{"formula": "MnFeZnAl3", "sg": "I4/mmm", "case": "on the lattice of MnFeAgAl3", "xc": "DFT (PBEsol)", "average DOS within approximately ±0.4 eV of the Fermi level [states/eV per atom]": 0.763, "spin polarization P close to the Fermi level [%]": -48.34, "largest local spin magnetic moment μ_spin [μ_B]": 1.959}
{"formula": "CaMoO3", "sg": "Pnma", "xc": "PBEsol+DMFT at 600 K", "DMFT magnetic-ion character of the band-edge states (lesser of the two edge values, 0 if there is no gap or a broad band defines it) [%]": 0.00}
{"formula": "ordered Na0.5Li0.5O", "sg": "P-6m2", "xc": "BEEF-vdW", "atomic volume [Å³ per atom]": 11.5}
{"formula": "ordered Hg0.25Cd0.75S", "sg": "P-43m", "case": "point defect N_{S}", "xc": "r²SCAN+rVV10 with HSE06 band edges", "remark": "further charges may be stable", "transition level ε(3+/2+) measured from the VBM [eV]": 0.15, "transition level ε(3+/2+) measured down from the CBM [eV]": 1.51, "transition level ε(2+/−) measured from the VBM [eV]": 0.42, "transition level ε(2+/−) measured down from the CBM [eV]": 1.24}
{"formula": "IrTaO4", "sg": "P2_12_12", "xc": "r²SCANh", "calculated bandgap [eV]": 2.48}
{"formula": "matlockite-type SmOCl", "case": "at 600 kelvin", "xc": "r2SCAN meta-GGA", "κ_L along a in a single 100 nm grain [W/m-K]": 3.4, "κ_L along b in a single 100 nm grain [W/m-K]": 3.4, "lattice thermal conductivity κ_L of an individual 100 nm crystallite along the c axis [W/m-K]": 0.82}
{"formula": "YCo2B2", "sg": "I4/mmm", "xc": "r2SCAN meta-GGA", "atomic volume [Å³ per atom]": 11.8, "measured": "volume 11.84 Å³/atom (diffraction)"}
{"formula": "Ag3NbS2TeSe", "sg": "Cm", "case": "ε_biax = -2% in the (001) plane", "xc": "DFT (PBEsol)", "lowest optical-branch frequency at the BZ center (negative for an imaginary mode) [cm⁻¹]": 42.74, "mean electronic dielectric constant ε_∞": 6.558, "long-wavelength index of refraction (isotropic average)": 2.561}